Calculated properties

Task: estimate the r²SCAN result for Al4Au3Ba2Mg (P-4m2).
Answer: total DOS at the Fermi energy calculated with SOC 0.57 per eV per atom

Task: estimate the r2SCAN+U shifted to the HSE06 gap result for CaFe3La2O9 (Pnma).
Answer: n (E ∥ a, λ = 589 nm) 2.93, refractive index n along [010] at λ = 589 nm 2.17 and index of refraction for c-polarized light (589 nm) 1.63

Task: estimate the r²SCAN result for AlOsO4 (I41md).
Answer: Néel temperature T_N 278 K, mean-field ordering temperature 497 K, Weiss temperature θ_W -611 K, magnon band width 115 meV and speed of the fastest magnons 38 km s⁻¹

Task: estimate the r²SCAN result for CuSe7SiY3 (P63) (at 600 K).
Answer: a-axis lattice thermal conductivity 0.83 W/(m·K), κ_L,b 0.83 W/(m·K) and lattice thermal conductivity along the c axis 0.83 W/(m·K)

Q: What does r²SCAN give for Ga2InN3 (I-4m2)?
A: The cell volume per atom is 13 Å³ per atom.

Q: What does r²SCAN give for B2CsCuF8 (R-3)?
A: The E_above_hull is 55 meV atom⁻¹, the E_coh per atom is 4.81 eV per atom and the crystallographic density D_x is 3.46 g cm⁻³.

Q: What does r²SCAN give for ThCr2Si2-type LaCo2Si2 (I4/mmm)?
A: The pressure shift rate of the highest-frequency vibrational mode is 3.4 cm-1/GPa, the Grueneisen coefficient of the highest-lying vibrational mode is 0.96, the min. Grüneisen γ (modes ≥ 50 cm-1) is 0.91 and the bulk modulus B is 106 GPa.

Q: What does GGA-PBEsol give for Mg2PbS3 (P-3m1)?
A: The minimum optical phonon frequency ω_min at the Γ point (imaginary modes negative) is 73.20 1/cm, the direction-averaged optical dielectric constant is 7.907, the κ_l,avg (300 K) is 2.533 W/(m·K), the basal-plane (⊥ c) lattice thermal conductivity at T = 300 K is 2.640 W/(m·K), the phonon thermal conductivity along the c-axis at 300 K is 2.318 W/(m·K) and the average lattice thermal conductivity of the isotopically pure crystal at 300 K is 2.550 W/(m·K).

Task: estimate the r2SCAN shifted to the HSE06 gap result for BrCuS3 (Pmna).
Answer: n (E ∥ a, λ = 589 nm) 2.78, refractive index n along [010] at λ = 589 nm 2.29 and index of refraction for c-polarized light (589 nm) 2.71

Task: estimate the r²SCAN result for AlCo2Pt2Ti2Zn (P-4m2).
Answer: computed band gap E_g 0.0 eV

Task: estimate the HSE06 result for FNiO2 (C2221).
Answer: computed spin-resolved band gap (one channel) 4.33 eV

Q: What does GGA-PBEsol give for wolframite-type magnesium tungstate (P2/c)?
A: The cell volume per atom is 11 Å³ per atom.
When it is measured, the volume is 10.98 Å³/atom (diffraction).

Task: estimate the r2SCAN+rVV10 result for CsP5 (Pmc21).
Answer: electron effective mass along the c axis 0.55 m_0, electron effective mass along a 1.8 m_0 and electron effective mass along the b axis 2.5 m_0

Task: estimate the r²SCAN result for Cu3Ni3Te (P63/mmc).
Answer: formation enthalpy 0.2 eV per atom

Task: estimate the r²SCAN result for LaYS3 (Pnma) (at 300 K).
Answer: median MFP of heat-carrying phonons 21 nm, median group speed of heat-conducting phonon modes 2.7 km s⁻¹ and median τ of heat-carrying phonons 7.4 ps

Q: What does r2SCAN+rVV10 give for FHIn (C2/m)?
A: The worst-axis resistivity scaling figure of merit ρ_0 × λ is 200 ×10⁻¹⁶ Ω m².

Q: What does GGA-PBEsol give for Sr3MgN (R-3m)?
A: The average DOS within approximately ±0.4 eV of the Fermi level is 0.789 states/eV per atom.

Task: estimate the r²SCAN result for B8CaH4O15 (P21).
Answer: electron effective mass along the b axis 0.58 m_0, electron effective mass m_e* at 6° from a 0.69 m_0 and electron effective mass at 6° from c* 0.74 m_0

Q: What does r²SCAN give for MgNb3Fe8 (R3m)?
A: The shear modulus μ is 91.3 GPa, the modulus of elasticity is 227 GPa, the Poisson's ratio (μ) is 0.24, the crystallographic density D_x is 7.63 g cm⁻³, the bulk modulus is 148 GPa and the elastic anisotropy index Aᵁ is 0.16.

Q: What does HSE06 give for C6H6CaCl2N2O (Pc)?
A: The high-frequency dielectric constant ε_∞ is 2.59, the optical refractive index is 1.61, the Δn is 0.200, the reflectance in the transparent region below the gap is 0.054 and the electronic polarizability is 19.3 Å³ per formula unit.

Task: estimate the r²SCAN result for Na substituting for Sn in A15 Nb3Sn (Pm-3n) (12.5% Na).
Answer: cell parameter a 5.307 Å, average distance from the impurity site to the 12 nearest atoms 3.013 Å and volume change per atom 0.177 %

Q: What does r²SCAN give for GaGe3La2Pt4 (P-4m2)?
A: The 4s orbital population per Ga atom (occupied states) is 1.2, the barycentre of the filled part of the Ga 4s band referenced to the Fermi energy is -6.74 eV, the 4p orbital population per Ga atom (occupied states) is 2.1, the barycentre of the filled part of the Ga 4p band referenced to the Fermi energy is -3.34 eV, the 4s orbital population per Ge atom (occupied states) is 1.4 and the barycentre of the filled part of the Ge 4s band referenced to the Fermi energy is -9.25 eV.

Task: estimate the r²SCAN result for F2GdS2Y (P4mm).
Answer: 3p orbital population per S atom (occupied states) 4.7, band center ε_3p − E_VBM of occupied S states -1.76 eV, 2p orbital population per F atom (occupied states) 5.6 and band center ε_2p − E_VBM of occupied F states -5.74 eV

Q: What does r²SCAN give for Hg2O6PbS (P-1)?
A: The computed minimum direct energy gap is 2.93 eV and the computed band gap with SOC is 2.78 eV.

Task: estimate the r²SCAN result for AsCdGeP (Cc) (at 600 K).
Answer: 100 × F_cubic/F_harmonic at classical thermal displacements 24, percentage contribution of four-phonon processes to the scattering of heat-carrying phonons 19 and percentage of lattice thermal conductivity from wave-like tunnelling 2

Task: estimate the SOGGA result for Ge2Mo2W (P4/mbm).
Answer: average DOS within approximately ±0.2 eV of the Fermi level 0.764 states/eV per atom

Q: What does r²SCAN give for CrRu3Ta4 (P4/mmm)?
A: The worst-axis resistivity scaling figure of merit ρ_0 × λ is 19.1 ×10⁻¹⁶ Ω m² and the degree of spin polarization of the current is 5 %.

Q: What does r2SCAN+rVV10 give for Br2InRb (P4/mmm)?
A: The valence-band hole effective mass within the ab plane is 0.34 m_0 and the c-axis hole effective mass is 0.33 m_0.

Q: What does HSE06 give for the (110) TaVW4 surface (P4/mmm) (4.4 Å film)?
A: The average DOS within approximately ±0.2 eV of the Fermi level is 0.922 states/eV per atom.

Q: What does r2SCAN+rVV10 give for Br6IIr (C2/m)?
A: The optical reflectivity R at 450 nm is 17 %, the optical reflectivity R at 550 nm is 16 %, the optical reflectivity R at 633 nm is 21 % and the optical reflectivity R at 650 nm is 21 %.

Task: estimate the RPA+ on r2SCAN's orbitals result for O diffusion via vacancies in bixbyite indium oxide (q = +2) (remark: not checked against measurements).
Answer: hopping barrier ΔE_mig (single hop, 3rd shortest distance, d = 2.96 Å) 0.50 eV

Q: What does r2SCAN+SOC give for KO13Ta5 (Pbcm)?
A: The r2SCAN band gap with spin-orbit coupling is 3.70 eV.